| formula | symmetry | case | theory | remark | result | measured |
|---|---|---|---|---|---|---|
| orthorhombic BiMoO4 | Cmcm, no. 63 | - | a learned potential, harmonic, at constant volume, without any electrons' part, on a structure that the potential relaxed and DFT didn't | - | harmonic heat capacity at 298 K by a learned potential 117.0 J/(mol K) | - |
| tetragonal MnAl4 | I4/m, no. 87 | - | PBEsol+DMFT | - | electronic heat capacity coefficient γ 50.55 mJ/(mol K²) | - |
| triclinic LiMn(CO3)2 | P-1, no. 2 | - | r2SCAN+U | - | isochoric heat capacity (50 K) 14 J/(mol K); isochoric heat capacity (100 K) 57 J/(mol K); isochoric heat capacity (200 K) 117 J/(mol K); isochoric heat capacity (298 K) 152 J/(mol K); isochoric heat capacity (600 K) 205 J/(mol K); isochoric heat capacity (1000 K) 230 J/(mol K) | - |
| trigonal SrAl2C2 | P-3m1, no. 164 | - | r2SCAN | - | isochoric heat capacity (50 K) 10.5 J/(mol K); isochoric heat capacity (100 K) 32.0 J/(mol K); isochoric heat capacity (200 K) 70.5 J/(mol K); isochoric heat capacity (298 K) 93.0 J/(mol K); isochoric heat capacity (600 K) 115.0 J/(mol K); isochoric heat capacity (1000 K) 121.0 J/(mol K) | - |
| hexagonal Pt3In | P63/mmc, no. 194 | - | r2SCAN | - | energy above hull 51 meV/atom; cohesive energy 5.24 eV/atom; states at Fermi level 0.83 per eV per atom; unenhanced Sommerfeld coefficient 7.80 mJ/(mol K²); density 17.88 g/cm³; formation energy with spin-orbit coupling -0.349 eV/atom | Pt3In (Cu3Au type, Pm-3m): Sommerfeld coefficient 8.28 mJ/(mol K²); Pt3In (yixunite, Pm-3m): density 18.33 g/cm³ |
| tetragonal Y2Ir5P2 | P4/mmm, no. 123 | - | r2SCAN | - | energy above hull 11 meV/atom; cohesive energy 6.59 eV/atom; states at Fermi level 0.30 per eV per atom; unenhanced Sommerfeld coefficient 6.30 mJ/(mol K²); density 13.75 g/cm³; formation energy with spin-orbit coupling -0.942 eV/atom | - |
| monoclinic HfZr2TiN2 | Pm, no. 6 | - | PBEsol+DMFT | - | electronic heat capacity coefficient γ 7.932 mJ/(mol K²) | - |
| BaGa(BO3)F2 | P63/m | - | r2SCAN | - | vibrational entropy (50 K) 14.4 J/(mol K); vibrational entropy (100 K) 49.6 J/(mol K); vibrational entropy (200 K) 115.2 J/(mol K); vibrational entropy (298 K) 167.2 J/(mol K); vibrational entropy (600 K) 280.8 J/(mol K); vibrational entropy (1000 K) 375.2 J/(mol K) | - |
| YMoN3 | Pmc21 | - | r2SCAN | - | isochoric heat capacity (50 K) 13.5 J/(mol K); isochoric heat capacity (100 K) 39.0 J/(mol K); isochoric heat capacity (200 K) 73.0 J/(mol K); isochoric heat capacity (298 K) 92.0 J/(mol K); isochoric heat capacity (600 K) 113.5 J/(mol K); isochoric heat capacity (1000 K) 120.5 J/(mol K) | - |
| orthorhombic SrS3 (strontium trisulfide) | Aea2, no. 41 | - | r2SCAN+rVV10 | - | isochoric heat capacity (50 K) 32.8 J/(mol K); isochoric heat capacity (100 K) 60.0 J/(mol K); isochoric heat capacity (200 K) 82.0 J/(mol K); isochoric heat capacity (298 K) 90.4 J/(mol K); isochoric heat capacity (600 K) 97.2 J/(mol K); isochoric heat capacity (1000 K) 98.8 J/(mol K) | - |
| monoclinic Sr8TlIn2 | C2/m, no. 12 | - | r2SCAN | - | energy above hull 0.0 meV/atom; cohesive energy 2.30 eV/atom; states at Fermi level 0.30 per eV per atom; unenhanced Sommerfeld coefficient 7.7 mJ/(mol K²); density 4.14 g/cm³; formation energy with spin-orbit coupling -0.380 eV/atom | - |
| tetragonal U3Si (triuranium silicide) | I4/mmm, no. 139 | element: U | r2SCAN, harmonic | - | ratio of the lowest phonon gap's upper edge to its lower (1 if there is no gap) by r2SCAN 2.2; zero-point energy by r2SCAN 26.1 meV per atom; vibrational entropy at 298 K by r2SCAN 158.4 J/(mol K); mean frequency of U's vibrations by r2SCAN 92 cm⁻¹; mean force constant of U by r2SCAN 128 N/m; root-mean-square displacement of U along one axis at 0 K by r2SCAN 0.0289 Å | U3Si (I4/mcm): standard entropy 174 J/(mol K) (298.15 K, integrated heat capacity measured from 1 K) |
| tetragonal CaIrGe | P4/nmm, no. 129 | - | r2SCAN | - | energy above hull 24 meV/atom; cohesive energy 5.09 eV/atom; states at Fermi level 0.51 per eV per atom; unenhanced Sommerfeld coefficient 3.60 mJ/(mol K²); density 8.34 g/cm³; formation energy with spin-orbit coupling -0.713 eV/atom | - |
| CaNi6Ga4 | P-6m2 | - | r2SCAN | - | energy above hull 57 meV/atom; cohesive energy 4.12 eV/atom; states at Fermi level 0.46 per eV per atom; unenhanced Sommerfeld coefficient 12.0 mJ/(mol K²); density 7.45 g/cm³ | - |
| tetragonal Fe5B2P | I4/mcm, no. 140 | - | r2SCAN | - | vibrational entropy (50 K) 4.8 J/(mol K); vibrational entropy (100 K) 32.0 J/(mol K); vibrational entropy (200 K) 101.6 J/(mol K); vibrational entropy (298 K) 160.8 J/(mol K); vibrational entropy (600 K) 284.8 J/(mol K); vibrational entropy (1000 K) 383.2 J/(mol K) | - |
| rhombohedral barium metatitanate (BaTiO3) | - | - | PBEsol | - | lowest optical phonon at the zone centre (negative if imaginary) 163.5 cm⁻¹; mean linear thermal expansion coefficient at 300 K 6.738 10⁻⁶/K; thermal expansion coefficient across the c axis at 300 K 7.662 10⁻⁶/K; thermal expansion coefficient along the c axis at 300 K 4.892 10⁻⁶/K; mean Grüneisen parameter at 300 K 0.944; heat capacity at constant pressure at 300 K 102.00 J/(mol K) | BaTiO3 (P4mm): linear thermal expansion coefficient 6.2 10⁻⁶/K (single crystal, along c, 277 to 293 K); BaTiO3 (perovskite, P4mm): linear thermal expansion coefficient 10 10⁻⁶/K (300 to 700 K); BaTiO3 (tetragonal perovskite, P4mm): Grüneisen parameter 1 (293 K); BaTiO3 (tetragonal, P4mm): linear thermal expansion coefficient 15.7 10⁻⁶/K (single crystal, in the basal plane, 293 K), heat capacity 102 J/(mol K) |
| tetragonal Nb5H4 | I4/m, no. 87 | - | r2SCAN | - | energy above hull 27 meV/atom; cohesive energy 4.85 eV/atom; states at Fermi level 0.20 per eV per atom; unenhanced Sommerfeld coefficient 4.23 mJ/(mol K²); density 7.65 g/cm³ | - |
| trigonal BiGeTe3 | P-31m, no. 162 | - | r2SCAN+rVV10 | - | isochoric heat capacity (50 K) 68.5 J/(mol K); isochoric heat capacity (100 K) 100.5 J/(mol K); isochoric heat capacity (200 K) 117.0 J/(mol K); isochoric heat capacity (298 K) 121.0 J/(mol K); isochoric heat capacity (600 K) 124.0 J/(mol K); isochoric heat capacity (1000 K) 124.5 J/(mol K) | - |
| cubic Mn7Co | Im-3m, no. 229 | - | r2SCAN | - | energy above hull 66 meV/atom; cohesive energy 3.44 eV/atom; states at Fermi level 0.85 per eV per atom; unenhanced Sommerfeld coefficient 16.00 mJ/(mol K²); density 6.61 g/cm³ | - |
| TiRhCoGe | R3m | - | PBEsol+DMFT | - | electronic heat capacity coefficient γ 38.708 mJ/(mol K²) | - |
| perovskite-type RbNbO3 | Amm2 | - | r2SCAN | - | vibrational entropy (50 K) 6.5 J/(mol K); vibrational entropy (100 K) 27.5 J/(mol K); vibrational entropy (200 K) 72.0 J/(mol K); vibrational entropy (298 K) 108.5 J/(mol K); vibrational entropy (600 K) 185.0 J/(mol K); vibrational entropy (1000 K) 246.0 J/(mol K) | - |
| wurtzite-stannite Ag2HgSnSe4 | - | - | r2SCAN+rVV10 | - | isochoric heat capacity (50 K) 98.4 J/(mol K); isochoric heat capacity (100 K) 153.6 J/(mol K); isochoric heat capacity (200 K) 185.6 J/(mol K); isochoric heat capacity (298 K) 192.8 J/(mol K); isochoric heat capacity (600 K) 197.6 J/(mol K); isochoric heat capacity (1000 K) 199.2 J/(mol K) | - |
| Ba2GeN | Pnma | - | r2SCAN+rVV10 | - | energy above hull 25 meV/atom; cohesive energy 4.06 eV/atom; states at Fermi level 0.73 per eV per atom; unenhanced Sommerfeld coefficient 6.88 mJ/(mol K²); density 5.45 g/cm³ | - |
| ScIn2Se4 | R-3m | - | r2SCAN+rVV10 | - | energy above hull 107 meV/atom; cohesive energy 3.93 eV/atom; states at Fermi level 0.53 per eV per atom; unenhanced Sommerfeld coefficient 8.68 mJ/(mol K²); density 5.12 g/cm³ | - |
| monoclinic Ti4CSb | C2/c, no. 15 | - | r2SCAN | - | energy above hull 106 meV/atom; cohesive energy 5.37 eV/atom; states at Fermi level 0.68 per eV per atom; unenhanced Sommerfeld coefficient 9.60 mJ/(mol K²); density 5.69 g/cm³; formation energy with spin-orbit coupling -0.556 eV/atom | - |
| hexagonal Sc4As3Te | P63/mmc, no. 194 | - | r2SCAN | - | energy above hull 1 meV/atom; cohesive energy 4.95 eV/atom; states at Fermi level 0.23 per eV per atom; unenhanced Sommerfeld coefficient 4.40 mJ/(mol K²); density 5.10 g/cm³; formation energy with spin-orbit coupling -1.577 eV/atom | - |
| cubic Co3NiSi8 | Pm-3m, no. 221 | - | PBEsol+DMFT | - | electronic heat capacity coefficient γ 13.66 mJ/(mol K²) | - |
| orthorhombic La5Al | Cmmm, no. 65 | - | r2SCAN | - | energy above hull 62 meV/atom; cohesive energy 3.99 eV/atom; states at Fermi level 1.17 per eV per atom; unenhanced Sommerfeld coefficient 16.50 mJ/(mol K²); density 6.06 g/cm³ | - |
| cubic ScNbW4 | F-43m, no. 216 | in the ScZrW4 lattice | PBEsol+DMFT | - | electronic heat capacity coefficient γ 5.244 mJ/(mol K²) | - |
| amorphous Sb40Ge8Se52 | - | - | r2SCAN+rVV10 | a learned potential made the glass | vibrational entropy at 300 K 5.35 k_B per atom; zero-point energy 22.5 meV/atom | - |
| Y2MnNiAl4 | Amm2 | - | r2SCAN | - | energy above hull 69 meV/atom; cohesive energy 4.31 eV/atom; states at Fermi level 0.34 per eV per atom; unenhanced Sommerfeld coefficient 6.48 mJ/(mol K²); density 4.49 g/cm³ | - |
| scheelite-type praseodymium vanadate (PrVO4) | - | - | first-order quasi-harmonic phonons in HSE06 (with r2SCAN's k-mesh correction) | - | mean linear thermal expansion at 300 K by HSE06 7.3 10⁻⁶/K; mean linear thermal expansion from 300 to 1000 K by HSE06 8.3 10⁻⁶/K; mean Grüneisen parameter at 300 K by HSE06 1.26; thermal pressure coefficient at 300 K by HSE06 2.98 MPa/K; Reuss bulk modulus at 300 K by HSE06 134.4 GPa; heat capacity at constant pressure at 300 K by HSE06 112.8 J/(mol K) | - |